First-principles data

[r²SCAN] cubic K3HTe in Pm-3m: density = 2.68 g/cm³, energy above competing phases = -20 meV/atom, cohesive energy = 2.30 eV/atom
[vdW-DF-C09] tetragonal KLiTe in P4/nmm, pressurized to 2 GPa: volume = 27.0 Å³ per atom [expt.: KLiTe (P4/nmm) at ambient pressure: volume 30.12 Å³/atom (diffraction)]
[GGA-PBEsol] ZrVAs in I4/mmm: net magnetic moment = 0.00 μB per atom
[r²SCAN] monoclinic Co3RuSb8 in P2/m: density = 8.47 g/cm³, energy above competing phases = 43 meV/atom, cohesive energy = 3.53 eV/atom, states at Fermi level = 0.21 per eV per atom
[a learned potential, at 300 K with vibrations, on a structure that the potential relaxed and DFT didn't] triclinic Li5NdB16O28 in P1: volume at 300 K with vibrations by a learned potential = 9.50 Å³ per atom
[r2SCAN+rVV10] ThSi2-type BaGe2 in I41/amd: share of sunlight that a flat surface absorbs = 50 %, plasmonic quality −ε1/ε2 at 633 nm = 0.23, reflectance at 633 nm = 45 %, transmittance of daylight through a film 10 nm thick = 45 %, contrast of the reflectance between polarisations at 633 nm = 22 points, ratio of the second-greatest to the greatest of the three principal plasma energies = 1
[r²SCAN] hexagonal YMgAg in P-62m: width of the hyperbolic range of photon energy = 0.00 eV, chroma C* = 7, lightness L* = 85, redness a* = 1, yellowness b* = 7, least plasma energy over polarisations = 3.27 eV
[GGA-PBEsol] orthorhombic ZrTiN in Cmmm: logarithmic mean energy of the phonons that couple = 28.4 meV, London penetration depth without defects = 64 nm, coherence length without defects = 598 nm, product of λ and the phonons' mean square energy = 541 meV²
[r²SCAN] CsCaSb in P4/nmm: formation energy = -1.03 eV per atom
[HSE06@PBE] Li3Sb in Fm-3m, -0.75% uniaxial strain along [111]: calculated smallest direct gap = 3.060 eV [expt.: Li3Sb (Fm-3m): smallest direct gap 3.1 eV (film, optical)]
[GGA-PBEsol] cubic Mg2Si in Fm-3m, -1.6% biaxial strain parallel to (001) (remark: doubtful): Poisson's ratio (Hill average) = 0.189 [expt.: unstrained Mg2Si (Fm-3m): Poisson's ratio 0.18]
[GW (G0W0 from PBE)] rutile SnO2 in P42/mnm, at 8 GPa: calculated smallest direct gap = 2.789 eV [expt.: SnO2 (P42/mnm) at ambient pressure: band gap 3.5 eV (approximate)]
[HSE] BiCuP2Se6 in R-3: calculated least direct gap = 2.17 eV [expt.: BiCuP2Se6 (P-31c): band gap 1.2 eV (powder, 295 K, diffuse reflectance)]
[r2SCAN+rVV10] Li2ZnIn in F-43m: ratio of the second-greatest to the greatest of the three principal plasma energies = 1
[r2SCAN+U] CrV3O8 in C2/m: volume = 9.8 Å³ per atom
[r2SCAN+rVV10] rhombohedral Ta3Co2Si2Te2 in R3m: formation energy = -0.42 eV per atom
[isotropic Eliashberg theory in PBEsol] hexagonal Ba2PtAuSb2 in P-6m2: superconducting temperature by isotropic Eliashberg theory = 0.1 K
[GGA-PBEsol] hexagonal ordered Sc0.75Al0.25N in P-6m2 (remark: without LO-TO splitting): highest zone-center phonon frequency = 740 cm⁻¹
[LDA] zinc-blende GaP, pressurized to 2 GPa: mean electron effective mass = 0.31 electron masses [expt.: GaP (F-43m) at ambient pressure: electron mass 0.35 m_e (298 K)]
[GGA-PBEsol] rhombohedral SrHgO2 in R-3m: lowest optical phonon at the zone centre (negative if imaginary) = 94.59 cm⁻¹
[r²SCAN] tetragonal VGeSi in I4mm: resistivity from phonons at 300 K (in the basal plane) = 11.87 μΩ cm, resistivity from phonons at 300 K (along c) = 15.45 μΩ cm, electron-phonon coupling constant λ = 0.261, electrons' mean free path at 300 K = 9.850 nm
[MACE-MPA-0 (machine-learned potential)] tetragonal SrCu2Ge2 in I4/mmm: volume = 19.1 Å³ per atom
[r2SCAN+rVV10] cubic RuPo2 in Pa-3: volume = 24.6 Å³ per atom
[PBEsol with the coupling to phonons] trigonal SbSe2 in P-3m1: Sommerfeld coefficient γ = 9.93 mJ/(mol K²)
[r2SCAN+U] trigonal Ba2CoRuO6 in P-3m1: largest atomic moment = 1.50 μB, magnetisation = 0.00 T, lead of parallel spins over the best other order = -10 meV per magnetic atom
[VASP (RPBE)] Au3Pd/Re(0001), 100 °C: d-band centre = -3.60 eV, lowest exchange energy with the second layer = 1.04 eV, C-O stretch of atop CO = 2064 cm⁻¹, desorption temperature = 184 K
[r²SCAN] orthorhombic Lu3Ni4Ir2B3 in C222: formation energy = -0.65 eV per atom
[r2SCAN+rVV10] α-SnSe in Pnma: formation energy = -0.47 eV per atom [expt.: formation enthalpy -21.7 kcal/mol (298 K, hot-zone calorimetry)]
[GGA-PBE] hexagonal Ag2CO3 in P63/mmc: formation energy = -0.65 eV per atom [expt.: Ag2CO3 (P21/m): formation enthalpy -505.8 kJ/mol (298 K)]
[LDA] rhombohedral BN, isolated sheet, 5 ML: cleavage energy = 0.17 J/m²
[GGA-PBE] tetragonal CoPd2 in I4/mcm: calculated band gap = 0.00 eV
[r2SCAN+rVV10] rhombohedral Be2AlF7 in R-3: net magnetic moment = 0.00 μB per atom